First-principles data

LuMnO3 (space group Pnma); TASK; maximum spin magnetic moment on a single atom 3.850 μ_B; vs measured: ordered moment 3.37 μB (for Mn, 8 K, neutron powder diffraction)
monoclinic Bi2Ge3S6 (space group C2/m, No. 12); r2SCAN shifted to the HSE06 gap; long-wavelength index of refraction 3.63; ε∞ 13.2; refractive index at a wavelength of 589 nm 4.59; optical anisotropy Δn in the long-wavelength limit 0.146; birefringence at a wavelength of 589 nm 1.046; photon energy hν at the 1 per micron onset of direct absorption 1.06 eV
triclinic SrCo2(AsO4)2 (space group P-1, No. 2), evaluated at temperature T = 300 K; r2SCAN+U; third-order force as a percentage of the second-order force for classical thermal displacements 16; percent 4-phonon contribution to τ⁻¹ of heat-carrying phonons 21; off-diagonal contribution to lattice thermal conductivity in percent 32
orthorhombic Ca2TlN (space group Cmcm, No. 63); r2SCAN; number of electrons in occupied 6s states per Tl atom 1.5; occupied Tl 6s band center relative to the Fermi level -6.31 eV; number of electrons in occupied 6p states per Tl atom 2.2; occupied Tl 6p band center relative to the Fermi level -1.74 eV; number of electrons in occupied 2p states per N atom 4.8; occupied N 2p band center relative to the Fermi level -1.39 eV